Simulation summary

AuIn5Te8 (space group C2, monoclinic) was studied in hybrid DFT (HSE06), where its calculated minimum direct energy gap equals 0.71 eV, its calculated Eg (with SOC) equals 0.54 eV and its calculated direct band gap with SOC equals 0.54 eV. When AuIn5Te8 (alloy, P-42c) is measured, the band gap is 0.77 eV (UV-vis absorption).
Ge2As2Te5 (space group P-3m1) was studied in hybrid DFT (HSE06), where its calculated minimum direct energy gap equals 0.52 eV and its calculated Eg (with SOC) equals 0.22 eV.
Within hybrid DFT (HSE06), Tl3InAt4 (space group I4/mmm, tetragonal) is found to have a calculated minimum direct energy gap of 1.38 eV, a calculated Eg (with SOC) of 0.84 eV and a calculated direct band gap with SOC of 0.84 eV.
Sr2OsO5 (space group Pnma, orthorhombic) was studied in hybrid DFT (HSE06), where its calculated minimum direct energy gap equals 1.16 eV.
Rb2Pb4O7 (space group P-1, triclinic) was studied in hybrid DFT (HSE06), where its calculated minimum direct energy gap equals 2.03 eV, its calculated Eg (with SOC) equals 1.95 eV and its calculated direct band gap with SOC equals 2.05 eV.
Within hybrid DFT (HSE06), Cs2ZnMn2TeF6 (space group C2221, orthorhombic) is found to have a calculated minimum direct energy gap of 3.46 eV.
Within G₀W₀@r2SCAN, PbCl2-type tin dichloride (structure from r2SCAN with the rVV10 vdW correction) is found to have a calculated minimum direct energy gap of 5.03 eV. Experimentally, it has a band gap of 3.9 eV.
Within hybrid DFT (HSE06), Tl6SeO12 (space group R-3, rhombohedral) is found to have a calculated minimum direct energy gap of 0.75 eV, a calculated Eg (with SOC) of 0.74 eV and a calculated direct band gap with SOC of 0.74 eV.